Calculated properties

Within HSE06, monoclinic K3SbO4 in #13 is found to have a calculated direct band gap of 3.86 eV, a calculated band gap including spin-orbit coupling of 3.73 eV and a calculated lowest direct bandgap including spin-orbit interaction of 3.86 eV. tetragonal Ba2Sr2Sb2O in #139 was studied in HSE06, where its calculated direct band gap equals 1.07 eV, its calculated band gap including spin-orbit coupling equals 0.84 eV and its calculated lowest direct bandgap including spin-orbit interaction equals 0.84 eV. Within GW (G0W0 from r2SCAN), monoclinic Ga2AlAsTe3 in #8 is found to have a calculated direct band gap of 1.14 eV, a renormalisation factor Z at the valence-band maximum of 0.76, a Z factor at the conduction band edge of 0.78, a calculated band gap including spin-orbit coupling of 1.07 eV and a calculated lowest direct bandgap including spin-orbit interaction of 1.07 eV. Within HSE06, monoclinic Rb2SmErS4 in #10 (remark: 4f levels left out) is found to have a calculated direct band gap of 3.15 eV. normal spinel MgAl2O4 was studied in HSE06, where its calculated direct band gap equals 7.22 eV, its theoretical density equals 3.59 g/cc and its E_hull (compound itself excluded from the hull) equals -47 meV per atom. Experiment gives it a density of 3.55 g/cm³ (spinel, specific gravity of mineral). orthorhombic BiGaSe3 in #40 was studied in HSE06, where its calculated direct band gap equals 2.01 eV and its calculated band gap including spin-orbit coupling equals 1.48 eV. CsTiBr4 in C2/c was studied in HSE06, where its calculated direct band gap equals 2.94 eV. rhombohedral TlCd2NpO6 in #146 was studied in HSE06, where its calculated direct band gap equals 2.00 eV, its calculated band gap including spin-orbit coupling equals 1.73 eV and its calculated lowest direct bandgap including spin-orbit interaction equals 1.77 eV. Within HSE06, triclinic C13H7ClN2O2 in #2 is found to have a calculated direct band gap of 3.46 eV and a calculated band gap including spin-orbit coupling of 3.46 eV. Within GW (G0W0 from r2SCAN), rhombohedral Li4OsH6 in #167 is found to have a calculated direct band gap of 4.68 eV, a renormalisation factor Z at the valence-band maximum of 0.76, a Z factor at the conduction band edge of 0.81, a calculated band gap including spin-orbit coupling of 4.41 eV and a calculated lowest direct bandgap including spin-orbit interaction of 4.41 eV. Within HSE06, rhombohedral Cr2O3 in #167 is found to have a calculated direct band gap of 4.56 eV. In the lab, Cr2O3 (corundum, R-3c) shows a smallest direct gap of 3.2 eV (film, 300 K, UV-Vis-IR absorption). triclinic Sr2FeTeO6 in #2 was studied in HSE06, where its calculated direct band gap equals 2.14 eV and its calculated band gap including spin-orbit coupling equals 1.96 eV. monoclinic BaBe(AsO4)F in #9 was studied in HSE06, where its calculated direct band gap equals 6.89 eV and its calculated band gap including spin-orbit coupling equals 6.67 eV. rhombohedral Cs3(B12H12)Br in #166 was studied in r²SCAN, where its calculated direct band gap equals 5.41 eV. hexagonal NiGaCm3S7 in #173 was studied in r²SCAN, where its calculated direct band gap equals 1.65 eV. orthorhombic KRhF5 in #74 was studied in r²SCAN, where its calculated direct band gap equals 0.93 eV. Within HSE06, triclinic C17H18N2S2 in #2 is found to have a calculated direct band gap of 4.22 eV and a calculated band gap including spin-orbit coupling of 4.17 eV. Within HSE06, monoclinic K2Cd2OSe2 in #12 is found to have a calculated direct band gap of 2.39 eV and a calculated band gap including spin-orbit coupling of 2.34 eV. Within r2SCAN+rVV10, tetragonal BiGaAlSe4 in #126 is found to have a calculated direct band gap of 2.48 eV and a calculated band gap including spin-orbit coupling of 1.71 eV. Within HSE06, tetragonal CrMoSiO6 in #102 is found to have a calculated direct band gap of 2.42 eV. Within r²SCAN, orthorhombic Ca2ZnHfS5 in #36 is found to have a calculated direct band gap of 1.51 eV and a calculated band gap including spin-orbit coupling of 1.43 eV. CdTa2O6 in R3 was studied in r2SCANh, where its calculated direct band gap equals 4.22 eV, its calculated band gap including spin-orbit coupling equals 4.14 eV, its theoretical density equals 8.20 g/cc and its E_hull (compound itself excluded from the hull) equals 55 meV per atom. Within r2SCAN+U, monoclinic Bi2MnTiO6 in #7 is found to have a calculated direct band gap of 2.45 eV. cubic AlAsTe in #198 was studied in HSE06, where its calculated direct band gap equals 1.69 eV, its calculated band gap including spin-orbit coupling equals 0.87 eV and its calculated lowest direct bandgap including spin-orbit interaction equals 1.65 eV.